DFT results

Cs2TlVF6 [R-3m]
functional: r2SCAN+U
bulk modulus: 41 GPa

silver tantalate (AgTaO$_3$) [R$\bar{3}$, rhombohedral]
functional: HSE06 hybrid DFT
computed least direct gap: 4.01 eV
computed band gap with spin-orbit coupling: 3.91 eV

TiNbMn [Imma, orthorhombic]
functional: r2SCAN meta-GGA
plasma frequency: 3.58 eV
rms Fermi velocity: 3.67 ×10⁵ m/s
resistivity times mean free path: 15.4 ×10⁻¹⁶ Ω m²
lowest plasma frequency: 3.02 eV
highest plasma frequency: 4.41 eV
resistivity times mean free path along best axis: 10.7 ×10⁻¹⁶ Ω m²

RbNiSbF$_6$ [P3, trigonal]
functional: r2SCAN+U
mean Bader basin volume (Rb): 26.8 Å³
mean Bader basin volume (Ni): 9.3 Å³
mean Bader basin volume (Sb): 18.9 Å³
mean Bader basin volume (F): 15.6 Å³

CuAs$_2$Cl [R3m, rhombohedral]
functional: r2SCAN+rVV10
field gradient Vzz (Cu): 4.75 ×10²¹ V/m²
field gradient's asymmetry (Cu): 0.00
quadrupole coupling size (Cu): 25.3 MHz
highest NQR line (Cu): 12.6 MHz
field gradient Vzz (Cl): -1.55 ×10²¹ V/m²
field gradient's asymmetry (Cl): 0.00

ScMoFe4 [F-43m]
functional: r2SCAN meta-GGA
colour CIELAB (L*): 82
colour CIELAB (a*): 4
colour CIELAB (b*): 1
colour CIELAB (C*): 4

scandium bismuthide (ScBi) [Pm$\bar{3}$m, cubic]
functional: HSE06 hybrid DFT
density of states within about 0.2 eV of the Fermi level: 0.698 states/eV per atom

GaSnTaO$_6$ [P6$_3$22, hexagonal]
functional: r2SCAN+rVV10
energy of formation: -2.29 eV/atom

amorphous Sb40Ge25Te35
functional: r2SCAN with HSE06's shift
remark: a learned potential made the glass; this method failed a lab check: Tauc gap, between like materials
computed Tauc gap: 0.268 eV

SrCuCr$_2$O$_8$ [P$\bar{1}$, triclinic]
functional: r2SCAN meta-GGA
rms displacement at 298 K (Sr, a): 0.129 Å
rms displacement at 298 K (Sr, b): 0.124 Å
rms displacement at 298 K (Sr, c): 0.156 Å
rms displacement at 298 K (Cu, a): 0.092 Å
rms displacement at 298 K (Cu, b): 0.082 Å
rms displacement at 298 K (Cu, c): 0.105 Å

powellite (calcium molybdate), for T = 600 K
functional: r2SCAN meta-GGA
lattice thermal conductivity (a): 2.1 W/(m K)
lattice thermal conductivity (b): 2.1 W/(m K)
lattice thermal conductivity (c): 2.0 W/(m K)

LiBaGaO$_3$ [Cmcm, orthorhombic]
functional: r2SCAN meta-GGA
distance to the next valence band: 0.00 eV

Ba$_3$NiSb$_2$O$_9$ [P$\bar{3}$m1, trigonal]
functional: r2SCAN+U
elastic constant (C11): 266 GPa
elastic constant (C12): 81.5 GPa
elastic constant (C13): 73.6 GPa
elastic constant (C33): 281 GPa
elastic constant (C44): 79.2 GPa
elastic constant (C14): 12.9 GPa

C$_{13}$H$_{10}$Ag$_3$As$_2$NO$_5$ [P$\bar{1}$, triclinic]
functional: r2SCAN+rVV10
field gradient Vzz (N): -5.39 ×10²¹ V/m²
field gradient's asymmetry (N): 0.08
quadrupole coupling size (N): 2.66 MHz
highest NQR line (N): 2.05 MHz

monoclinic hafnium oxide, pair made of a Sc-on-Hf substitution and an In-on-Hf substitution
functional: HSE06 hybrid DFT
transition level above valence band (0/-1): 0.59 eV
transition level below conduction band (0/-1): 5.10 eV
transition level above valence band (-1/-2): 0.92 eV
transition level below conduction band (-1/-2): 4.77 eV

AuInS2 [P63/mmc]
functional: r2SCAN meta-GGA
mean on site force constant (Au): 119 N/m
mean on site force constant (In): 123 N/m
mean on site force constant (S): 159 N/m

C$_6$H$_8$N$_2$O$_3$S [P2$_1$/c, monoclinic]
functional: r2SCAN+rVV10
electrons per atom (filled shells, N 2p): 4.0
band centre from the valence band top (filled shells, N 2p): -6.99 eV
electrons per atom (filled shells, S 3p): 1.5
band centre from the valence band top (filled shells, S 3p): -7.34 eV

CS$_{14}$ [R$\bar{3}$m, rhombohedral]
functional: r2SCAN+D4
mean electron mass: 0.58 m_e

Sr$_6$Se$_5$S [C2/m, monoclinic], (131) slab, outermost layer Sr$_6$Se$_5$S, subsurface Sr$_6$Se$_5$S
functional: r2SCAN+rVV10
computed gap at face: 2.62 eV

C15H11F3N2O2Pd [Cc]
functional: r2SCAN+rVV10
electron mass (along b): 1.1 m_e
electron mass (along c): 5.2 m_e

Nb$_3$Te$_4$ [C2/m, monoclinic]
functional: r2SCAN meta-GGA
shear modulus: 43.1 GPa
Young's modulus: 107 GPa
Poisson ratio: 0.24
density: 7.52 g/cm³
hydrostatic bulk modulus: 67.8 GPa
universal anisotropy index: 0.39
measured: Nb3Te4 (P63/m): bulk modulus = 70 GPa (synchrotron powder X-ray diffraction in a diamond anvil cell)

Tl$_2$CrZr$_2$S$_6$ [C2/m, monoclinic]
functional: r2SCAN meta-GGA
sizes of spin moments (with spin-orbit coupling, Cr): 3.27 μB

HgN$_4$H$_8$Cl$_2$ [C2/m, monoclinic]
functional: HSE06+BSE
binding energy of the lowest direct exciton: 0.886 eV
reflectance at 589 nm: 9.862 %
refractive index at 589 nm: 1.916

Mg5Au2Ga5 [C2/m]
functional: r2SCAN meta-GGA
states at the Fermi level per eV per atom of its element (Au 5d): 0.076
states at the Fermi level per eV per atom of its element (Ga 4s): 0.066
states at the Fermi level per eV per atom of its element (Ga 4p): 0.44